DFT results

| compound | space group | case | measured | method | remark | result |
|---|---|---|---|---|---|---|
| FH<sub>4</sub>Li<sub>5</sub> | R-3m | - | - | r2SCAN | - | energy above hull 7 meV/atom; cohesive energy 2.81 eV/atom; density 1.19 g/cm³ |
| V10Ga6C | P-31m | - | - | r2SCAN | - | mean Bader basin volume (V) 11.2 Å³; mean Bader basin volume (Ga) 17.0 Å³; mean Bader basin volume (C) 11.5 Å³ |
| Ba<sub>5</sub>N<sub>5</sub>Re | C2/m | - | - | r2SCAN+rVV10 | - | field gradient Vzz (Re) -4.25 ×10²¹ V/m²; field gradient's asymmetry (Re) 0.63; quadrupole coupling size (Re) 199 MHz; highest NQR line (Re) 56.1 MHz |
| AlAs<sub>3</sub>In<sub>4</sub>Sb<sub>2</sub> | Cm | - | - | SevenNet-l3i5+D3(BJ) (machine-learned potential) | - | bulk modulus 52 GPa |
| Na3SbO3 | I-43m | - | - | r2SCAN | signs depend on the cell's orientation | piezoelectric stress coefficient (e14) -0.04 C/m² |
| AsN<sub>2</sub>S<sub>2</sub>Y<sub>6</sub> | C2/m | - | - | r2SCAN | - | colour CIELAB (L*) 61; colour CIELAB (a*) 12; colour CIELAB (b*) 5; colour CIELAB (C*) 13 |
| Li3Cu2HP4O14 | P-1 | - | - | r2SCAN+U | - | energy of formation -2.17 eV per atom |
| TaV2S6 | R-3 | - | - | v2-sregTM | - | density of states within about 0.2 eV of the Fermi level 0.553 states/eV per atom; spin polarisation near the Fermi level 72.42 %; largest spin moment on one atom 1.317 μB |
| Hf<sub>6</sub>N | P-31m | - | - | r2SCAN | - | colour CIELAB (L*) 78; colour CIELAB (a*) -3; colour CIELAB (b*) 0.00; colour CIELAB (C*) 3 |
| NdCuS<sub>2</sub>(001) on a t-ZrO<sub>2</sub>(101) substrate | - | - | - | r2SCAN+rVV10 with HSE06 band edges | 4f levels left out | valence offset (film less substrate) 2.97 eV; conduction offset (film less substrate) -0.65 eV |
| Te<sub>0.4</sub>Se<sub>0.37</sub>Ge<sub>0.23</sub> glass | - | - | - | r2SCAN+rVV10 | a learned potential made the glass | density 4.85 g/cm³ |
| Ge<sub>2</sub>Sb<sub>2</sub>Se<sub>5</sub> | R3m | - | - | LDA | doubtful: it includes the strain energy of another functional's geometry | energy of formation -0.18 eV per atom |
| As<sub>2</sub>GeK<sub>2</sub> | Ibam | v<sub>Ge</sub>, growth conditions giving the lowest defect formation energy | - | r2SCAN+rVV10 with HSE06 band edges | - | formation energy with Fermi level at valence band top (charge -4) 7.92 eV |
| AlO<sub>4</sub>Ta | I4<sub>1</sub>md | temperature: 300 K | - | r2SCAN | - | lattice thermal conductivity within one 100 nm grain (a) 6.6 W/(m K); lattice thermal conductivity within one 100 nm grain (b) 6.6 W/(m K); lattice thermal conductivity within one 100 nm grain (c) 6.7 W/(m K) |
| CNb<sub>3</sub>Ni<sub>3</sub> | Fd-3m | - | - | r2SCAN | - | states at the Fermi level per eV per atom of its element (Nb 4d) 1.02; states at the Fermi level per eV per atom of its element (Ni 3d) 0.82; states at the Fermi level per eV per atom of its element (C 2p) 0.11 |
| Rh<sub>2</sub>Th | P6<sub>3</sub>/mmc | - | - | r2SCAN | - | mean Bader charge (Th) 1.64 e; mean Bader charge (Rh) -0.82 e |
| CaIrMnO<sub>4</sub> | P2/m | - | - | r2SCAN | - | net moment 0.57 μB per atom |
| Fe(N2H4)(PO4) | Pccn | - | - | r2SCAN | - | quadrupole coupling size (N) 4.40 MHz; highest NQR line (N) 4.25 MHz |
| Al<sub>5</sub>AsP<sub>2</sub>Sb<sub>2</sub> | R3m | - | - | PBEsol | - | computed smallest direct gap 0.617 eV |
| AlGaN<sub>2</sub> | Pmc2<sub>1</sub> | - | - | DSH | - | computed smallest direct gap 4.949 eV |
| FeSiTi | Pnma | - | FeSiTi (ordered Fe2P-type superstructure, orthorhombic, Ima2): density 5.57 g/cm³ (directly measured density) | r2SCAN | - | density 5.45 g/cm³; energy above competing phases -35 meV/atom; cohesive energy 5.32 eV/atom; states at Fermi level 0.25 per eV per atom |
| BiO<sub>4</sub>Ta | Pnc2 | - | BiO4Ta (P-1): band gap 2.77 eV (powder, UV-visible diffuse reflectance); BiO4Ta (P-1): band gap 3.06 eV (powder, UV-vis diffuse reflectance) | HSE06 | - | computed least direct gap 4.62 eV; computed band gap with spin-orbit coupling 3.95 eV; computed least direct gap with spin-orbit coupling 4.00 eV |
| NbVC2 | Pmmn | 2 + 2 superlattice | - | r2SCAN | - | density of states within about 0.4 eV of the Fermi level 0.468 states/eV per atom |
| BaF<sub>4</sub>Ni | Cmc2<sub>1</sub> | - | - | r2SCAN+U | - | computed non-polar reference's band gap 5.10 eV |